DFT results

Calculations on BaLa [P-3m1, No. 164] (on the lattice of BaSr) with DFT (PBEsol) yield an electronic density of states near the Fermi level (within about 0.2 eV) of 1.922 states/eV per atom. Calculations on a cubic copper(I) bromide (110)/tetragonal copper indium sulfide (110) junction with r2SCAN+rVV10 yield a separation work of 0.80 J/m^2 and a minimum atom–atom separation across the interface of 2.17 Å. With r2SCAN+rVV10, we obtain for LaRuSb2 [P4/nmm, No. 129] an imaginary part of the dielectric constant due to interband transitions at 0.5 eV of 66, an imaginary part of the dielectric constant due to interband transitions at 0.75 eV of 48, an imaginary part of the dielectric constant due to interband transitions at 1 eV of 35, an imaginary part of the dielectric constant due to interband transitions at 1.25 eV of 24, an imaginary part of the dielectric constant due to interband transitions at 1.5 eV of 19 and an imaginary part of the dielectric constant due to interband transitions at 2 eV of 12. With r2SCAN with HSE06 band edges, we obtain for Ti replacing Al (TiAl) in ABW-type RbAlSiO4 an ε(1+/0) − Ev of 4.52 eV and an Ec − ε(1+/0) of 1.73 eV. Calculations on a Sn interstitial (Sn_i) in TiSnO4 [Cm, No. 8] with r2SCAN with HSE06 band edges (remark: further charges may be stable) yield a number of unpaired electrons in the +4 charge state of 0.00 and a number of unpaired electrons in the +3 charge state of 1. With r2SCAN+U, we obtain for Rb2LiCeI6 [Fm-3m, No. 225] an energy above hull (E_hull) of 52 meV/atom and a ρ_calc of 4.01 g/cm³. Calculations on CaAg3In2 [P6_3/mmc, No. 194] with r2SCAN meta-GGA yield an imaginary part of the dielectric constant due to interband transitions at 3 eV of 6.9 and an imaginary part of the dielectric constant due to interband transitions at 5 eV of 3.7. With r2SCAN+rVV10 with HSE06 band edges, we obtain for O replacing As (OAs) in Sr2MgAs2 [Cmc2_1, No. 36] (site 4a at 0 0.17 0.73, in the growth that favours it most) a formation energy (charge +1, Fermi level at VBM) of 0.55 eV, a formation energy (charge 0, Fermi level at VBM) of 1.90 eV, a formation energy (charge -1, Fermi level at VBM) of 3.66 eV, a formation energy (charge -2, Fermi level at VBM) of 5.62 eV and a formation energy (charge -3, Fermi level at VBM) of 8.05 eV. With HISS, we obtain for MoWB [P4/mbm] a cell volume per atom of 12 Å3/atom. Calculations on Ge4H8N2S2 [C2/c, No. 15] with r2SCAN+rVV10+SOC yield an effective mass of electrons of 0.61 mₑ. With r2SCAN meta-GGA, we obtain for Cs2RaAm2O7 [I4/mmm, No. 139] an electron occupation of the 2p subshell per oxygen atom of 4.8 and an occupied O 2p band center relative to the valence band maximum of -2.22 eV. Calculations on YbRh2Si2(101) surface [I4/mmm, No. 139] (outermost layer Rh, subsurface Si) with r2SCAN meta-GGA yield a vacuum work function of 4.8 eV. With r2SCAN meta-GGA, we obtain for LiYSiO4 [P2_1/c, No. 14] (at 300 K) a frequency ω at which the normalized cumulative κL of 100 nm grains reaches 50% of 89 1/cm and a frequency ω at which the normalized cumulative κL of 100 nm grains reaches 90% of 213 1/cm. With DFT-LDA, we obtain for hexagonal perovskite CsMgCl3 a calculated Eg (direct) of 4.793 eV. When CsMgCl3 (P63/mmc) is measured, the band gap is 8.5 eV. Calculations on NbMn2Rh3 [Cmmm, No. 65] with r2SCAN meta-GGA yield a DOS at EF of 0.46 per eV per atom. Calculations on HfNiCuAl [P6_3mc, No. 186] with r2SCAN meta-GGA yield an optical dielectric constant (real part, 633 nm) of 12 and an imaginary part of the dielectric function at 633 nm of 15. Calculations on O replacing Sb (OSb) in ZnSnSbAs [Cc, No. 9] with r2SCAN+rVV10 with HSE06 band edges yield an ε(1+/1−) − Ev of 0.14 eV and an Ec − ε(1+/1−) of 0.38 eV. Calculations on Ca7H12I2 [P-6, No. 174] with r2SCAN meta-GGA yield an average net Bader charge per Ca atom of 1.50 e, an average net Bader charge per H atom of -0.74 e and an average net Bader charge per I atom of -0.78 e. Calculations on a neutral W vacancy (VW) in Ta4WRu3 [I4/mmm, No. 139] (32-atom cell, from the pure elements) with optB88-vdW (remark: doubtful: it includes the strain energy of another functional's geometry) yield a formation energy E_f of 1.5 eV. Calculations on Na2YAcF8 [I-4m2, No. 119] with r2SCAN meta-GGA yield a first-neighbor distance r(Y–F) of 2.29 Å, a first-neighbor distance r(Na–F) of 2.46 Å and a first-neighbor distance r(Ac–F) of 2.48 Å. With r2SCAN+rVV10 with HSE06 band edges, we obtain for a H vacancy (VH) in C15H10CdO6 [P2/c, No. 13] (site 4g at 0.47 0.07 0.1) a number of unpaired electrons in the +1 charge state of 0.00 and a number of unpaired electrons in the 0 charge state of 1. With DFT (PBEsol), we obtain for Sr3ZnO4 [I-42m, No. 121] an effective mass of electrons of 0.38 mₑ. With HSE06 hybrid DFT, we obtain for Sr2NiGe [R3m] a calculated Eg of 0.0 eV. With r2SCAN+rVV10, we obtain for electron self-trapping in Hg3CdS4 [Pmn2_1, No. 31] (remark: no self-trapped carrier was found) a self-trapping energy EST of 0.00 eV. Calculations on MnFe4 [I4/m, No. 87] with r2SCAN meta-GGA yield an elastic modulus c11 of 249 GPa, an elastic modulus c12 of 71.4 GPa, an elastic modulus c13 of 121 GPa, an elastic modulus c33 of 198 GPa, an elastic modulus c44 of 95.3 GPa and an elastic modulus c66 of 54.0 GPa. With DFT (PBEsol), we obtain for Ag2SnSiTe4 [P1] a longest Te bond length in the first coordination shell of 3.202 Å. Calculations on ZnTiP2O8 [C2/m, No. 12] with DFT (PBEsol) yield a directional harmonic mean hole mass ⟨1/mh*⟩⁻¹ of 2.025 mₑ. With r2SCAN+U, we obtain for Rb2FeIF6 [I4/mmm, No. 139] a net magnetization of 0.0 μ_B/atom. Calculations on Y4SnWS2 [P2/m, No. 10] with DFT (PBEsol) (remark: doubtful: it relaxed to a cell whose proportions differ from the given one's by over 8%; without LO-TO splitting) yield a top zone-centre optical mode of 324 1/cm. With r2SCAN meta-GGA, we obtain for the (110) surface of ScV2Ga4 [I4/mmm] a surface energy per unit area of 1.6 J/m^2. With r2SCAN meta-GGA, we obtain for BaNbRhAs2(001) surface [I-4m2, No. 119] (outermost layer a half-occupied layer of Ba, subsurface As) a vacuum work function of 1.5 eV. With r2SCAN with HSE06 band edges, we obtain for a N interstitial (N_i) in chalcopyrite GaAlN2 (remark: further charges may be stable) a spectral width of the emission at T = 300 K (h⁺ capture, initial q = 0) of 0.74 eV.